| formula | space group | theory | remark | result | measured |
|---|---|---|---|---|---|
| C14H10 | P21, monoclinic | r2SCAN+rVV10 | - | electron effective mass along [010] 2.2 m₀; m_e* at 20° from c 12 m₀; conduction-band effective mass 20° off the bc-plane normal 17 m₀ | - |
| Zn3Ni4Fe | P4/mmm, tetragonal | r2SCAN | - | volume per atom 12 Å³ per atom | - |
| NaKRbSb | P63mc, hexagonal | HSEsol | - | threshold energy for strong absorption (10 per micrometer) 1.966 eV; 589 nm reflectivity 32.87 %; index of refraction at 589 nm 3.449; 589 nm extinction coefficient 0.870; index of refraction at 193 nm 0.805; 193 nm extinction coefficient 0.853 | - |
| AgPtCd2 | P4/mmm, tetragonal | WC | - | min. optical phonon freq. at Γ (imag. as negative) 80.49 1/cm | - |
| CuPdLa2Ge2 | P-6m2, hexagonal | rev-vdW-DF2 | without LO-TO splitting | highest optical phonon frequency at Γ 219 1/cm | - |
| Bi2PtRuZr2 | I-42d, tetragonal | r2SCAN | - | theoretical minimum vertical band gap in the presence of SOC 0.80 eV | - |
| antimony(III) sulfide | P-1, triclinic | HSE06+D3(BJ) | - | theoretical widest gap in the density of states around E_F 2.311 eV; theoretical E_gap (HOMO-LUMO) 2.311 eV | Sb2S3 (Pnma): band gap 1.7 eV (0 K) |
| Bi8Te3 | R-3m | GFN1-xTB (tight binding) | - | stiffness matrix element C44 66.29 GPa; VRH Poisson's ratio 0.311; longitudinal wave speed c_L in a polycrystal 3.372 km s⁻¹; S-wave velocity of the polycrystalline material 1.765 km s⁻¹; Debye temperature (elastic) 184.4 K | - |
| Al6Cu5 | Immm, orthorhombic | r2SCAN | - | crystal density 5.31 g/cm3; energy above the convex hull of competing phases 49 meV per atom; atomization energy per atom 3.91 eV per atom; electronic density of states at the Fermi level N(E_F) 0.23 per eV per atom | - |
| orthorhombic lanthanum scandate | - | PBEsol | - | volume per atom 13 Å³ per atom | volume 13.31 Å³/atom (diffraction) |
| SrP7 | P21/c | r2SCAN shifted to the HSE06 gap | - | index of refraction at 589 nm for light polarized 15° from the c-axis 3.20; refractive index n_b at 589 nm 3.81; index of refraction at 589 nm along a principal axis tilted 49° from a 4.05 | - |
| AlNaSiSe4 | I-4, tetragonal | r2SCAN | - | self-trapped hole (STH) binding energy 0.26 eV; position of the hole polaron level relative to the valence band edge 0.90 eV | - |